At the r2SCAN level, Y2Pt4Zn3 (Cmce) shows an electronic DOS at the Fermi energy of 0.33 per eV per atom.
According to r²SCAN+U, cubic NiO4Sr2 (Fd-3m) has an incompressibility of 102 GPa.
At the RS-DDH level, tetragonal At2Zn (P4_2/nmc) shows a calculated band gap of 2.65 eV.
At the r2SCAN level, orthorhombic Fe3Sb (Pmmn) shows a calculated band gap of 0.00 eV.
At the SCAN+rVV10 level, trigonal Co4Mo3Sn2 (P-3m1) (strained +1.12% in shear between [1-100] and [0001]) shows a magnetization M of 0.75 Bohr magnetons per atom.
Experimentally, AgLaOS (P4/nmm) has a volume of 18.53 Å³/atom (diffraction). At the PET-OMAD-S (machine-learned potential) level, tetragonal AgLaOS (P4/nmm) shows an average volume per atom of 18.4 Å³/atom.
At the r2SCAN level, a neutral Si vacancy (VSi) in trigonal Ca3Ga3O14Si2Ta (P321) (Si-rich regime) shows a variation of the total magnetic moment of 0.0 Bohr magnetons.
According to r2SCAN, La3PdAl3Ge2 (P-62m) has a CIE 1976 lightness of 79, an a* value of 0.00, a b* value of 2 and a CIELAB chroma C* of 2.
At the r2SCAN level, rhombohedral DyNaS2 (R-3m) (temp. 300 K) shows a lattice thermal conductivity κL of 4.2 W m-1 K-1, a lattice thermal conductivity κl in the absence of isotopic disorder of 4.2 W m-1 K-1, a polycrystalline lattice thermal conductivity (100 nm grain size) of 3.0 W m-1 K-1, a lattice component of thermal diffusivity of 2.5 mm²/s, a heat capacity at constant volume (Cv) of 1.71 MJ/(m³ K) and a heat-capacity-weighted anharmonic linewidth-to-frequency ratio in percent of 2.1.
According to r²SCAN+rVV10, orthorhombic B2CaO4 (102) (Pbcn) has a γ_surf of 0.73 J/m².
At the r²SCAN+rVV10 level, BaAg2SiTe3S (Cm) shows an effective electron mass at 6° to the a direction of 0.41 m_e, a b-axis electron effective mass of 0.47 m_e and an electron effective mass along a direction 6° from the reciprocal axis c* of 0.59 m_e.
At the PBEsol level, MgTlO6I (P312) shows a lowest ω_opt(Γ) (< 0 if imaginary) of 91.34 cm-1.